Calculated properties

Q: What does hybrid DFT (HSE06) give for C22H32N4O4 (space group P-1)?
A: The calculated lowest direct bandgap is 4.31 eV and the calculated band gap including spin-orbit coupling is 4.31 eV.

Q: What does hybrid DFT (HSE06) give for ytterbium thioaluminate (space group Cccm)?
A: The calculated lowest direct bandgap is 3.27 eV, the calculated band gap including spin-orbit coupling is 2.65 eV and the calculated direct band gap with SOC is 2.67 eV.

Task: estimate the hybrid DFT (HSE06) result for cesium tin chloride (space group Pna21).
Answer: calculated lowest direct bandgap 3.20 eV
Experiment gives CsSnCl3 (cubic perovskite, Pm-3m) a band gap of 2.83 eV (powder, 300 K, UV-visible diffuse reflectance).

Q: What does hybrid DFT (HSE06) give for LaB2O4F (space group Pbca)?
A: The calculated lowest direct bandgap is 7.65 eV and the calculated band gap including spin-orbit coupling is 7.62 eV.

Task: estimate the DFT (r2SCAN) result for Rb2KPaF8 (space group I-4m2).
Answer: calculated lowest direct bandgap 5.09 eV and calculated band gap including spin-orbit coupling 4.86 eV

Task: estimate the r²SCAN+U result for NaTlUBr6 (space group P-31c).
Answer: calculated lowest direct bandgap 1.68 eV and calculated band gap including spin-orbit coupling 1.30 eV

Task: estimate the hybrid DFT (HSE06) result for Ba2AtBrF2 (space group P4mm).
Answer: calculated lowest direct bandgap 5.05 eV, calculated band gap including spin-orbit coupling 4.17 eV and calculated direct band gap with SOC 4.17 eV

Q: What does GW (G0W0@r²SCAN) give for AlSiTe3 (space group P-31m)?
A: The calculated lowest direct bandgap is 2.13 eV, the renormalisation factor Z at the valence-band maximum is 0.77, the quasiparticle renormalization factor Z at the CBM is 0.79, the calculated band gap including spin-orbit coupling is 1.78 eV and the calculated direct band gap with SOC is 1.95 eV.

Task: estimate the hybrid DFT (HSE06) result for CsLiNpBr6 (space group P-31c).
Answer: calculated lowest direct bandgap 3.25 eV

Task: estimate the hybrid DFT (HSE06) result for La3Ga2AlCr2O12 (space group I41/acd).
Answer: calculated lowest direct bandgap 4.54 eV and calculated band gap including spin-orbit coupling 4.50 eV

Q: What does hybrid DFT (HSE06) give for Tl2CrCl5 (space group P4/mmm)?
A: The calculated lowest direct bandgap is 2.62 eV and the calculated band gap including spin-orbit coupling is 2.59 eV.

Task: estimate the GW (G0W0@r²SCAN) result for double perovskite LiBa2ReO6.
Answer: calculated lowest direct bandgap 3.73 eV, renormalisation factor Z at the valence-band maximum 0.73, quasiparticle renormalization factor Z at the CBM 0.79, calculated band gap including spin-orbit coupling 3.64 eV and calculated direct band gap with SOC 3.70 eV

Q: What does hybrid DFT (HSE06) give for KAgSO4 (space group P63)?
A: The calculated lowest direct bandgap is 4.91 eV and the calculated band gap including spin-orbit coupling is 4.38 eV.

Task: estimate the r²SCAN+rVV10 result for columbite-type tin dioxide (no spin).
Answer: calculated lowest direct bandgap 2.13 eV
Experiment gives SnO2 (Pbcn) a band gap of 3.74 eV (film, optical transmission).

Task: estimate the r²SCAN+rVV10 result for Na2Y2ZrSe6 (space group C2/m).
Answer: calculated lowest direct bandgap 2.12 eV

Task: estimate the hybrid DFT (HSE06) result for Er2CuB4O10 (space group P21/c) (remark: 4f levels left out).
Answer: calculated lowest direct bandgap 3.94 eV

Q: What does hybrid DFT (HSE06) give for beta-Si3N4 (space group P63/m)?
A: The calculated lowest direct bandgap is 6.01 eV.
Experimentally, Si3N4 (c (cubic), Fd-3m) has a band gap of 4.8 eV.

Task: estimate the hybrid DFT (HSE06) result for AuGaSe2 (space group P42/m).
Answer: calculated lowest direct bandgap 3.44 eV, calculated band gap including spin-orbit coupling 2.72 eV and calculated direct band gap with SOC 3.34 eV

Task: estimate the hybrid DFT (HSE06) result for C4H9B5La2O15 (space group Cc).
Answer: calculated lowest direct bandgap 6.64 eV and calculated band gap including spin-orbit coupling 6.57 eV

Q: What does hybrid DFT (HSE06) give for Rb2SrV4O12 (space group P4/nbm)?
A: The calculated lowest direct bandgap is 4.41 eV and the calculated band gap including spin-orbit coupling is 4.41 eV.

Task: estimate the hybrid DFT (HSE06) result for CsAg2AsO4 (space group I-42m).
Answer: calculated lowest direct bandgap 3.05 eV and calculated band gap including spin-orbit coupling 2.41 eV

Q: What does hybrid DFT (HSE06) give for MgV2O4 (space group P1)?
A: The calculated lowest direct bandgap is 2.47 eV.

Task: estimate the hybrid DFT (HSE06) result for HfTaVO6 (space group P42nm).
Answer: calculated lowest direct bandgap 3.03 eV and calculated band gap including spin-orbit coupling 3.02 eV

Q: What does hybrid DFT (HSE06) give for C9H18CoN3OS2 (space group P-1)?
A: The calculated lowest direct bandgap is 2.63 eV and the calculated band gap including spin-orbit coupling is 2.61 eV.

Task: estimate the hybrid DFT (HSE06) result for FeNpO4 (space group P21/c).
Answer: calculated lowest direct bandgap 1.34 eV

Task: estimate the hybrid DFT (HSE06) result for Cs3Y2PuSe6 (space group C2/m).
Answer: calculated lowest direct bandgap 2.75 eV

Q: What does hybrid DFT (HSE06) give for CaZn3Sn4O12 (space group Im-3)?
A: The calculated lowest direct bandgap is 3.16 eV, the calculated band gap including spin-orbit coupling is 3.14 eV and the calculated direct band gap with SOC is 3.16 eV.

Task: estimate the hybrid DFT (HSE06) result for UP2S7 (space group Fddd).
Answer: calculated lowest direct bandgap 2.51 eV

Q: What does hybrid DFT (HSE06) give for Ba3Sr4O7 (space group Immm)?
A: The calculated lowest direct bandgap is 3.86 eV.

Q: What does hybrid DFT (HSE06) give for RbMgScBr6 (space group P-31c)?
A: The calculated lowest direct bandgap is 4.75 eV, the calculated band gap including spin-orbit coupling is 4.57 eV and the calculated direct band gap with SOC is 4.57 eV.

Task: estimate the hybrid DFT (HSE06) result for YAgCr2O8 (space group I-4m2).
Answer: calculated lowest direct bandgap 2.36 eV and calculated band gap including spin-orbit coupling 2.32 eV

Q: What does hybrid DFT (HSE06) give for NaScTe2 (space group R-3m)?
A: The calculated lowest direct bandgap is 2.16 eV.